Laboratory data

- K2ZrB2O6 (R-3m, hexagonal axes, 33 atoms per cell, diffraction): volume of the unit cell (experimental) 423 Å³
- LaNi9In2 (YNi9In2 type, P4/mbm, 24 atoms per cell): volume of the unit cell (experimental) 339 Å³
- CoTe2 (Pnnm, 6 atoms per cell, single crystal, 293 K, single-crystal X-ray diffraction): volume of the unit cell (experimental) 131 Å³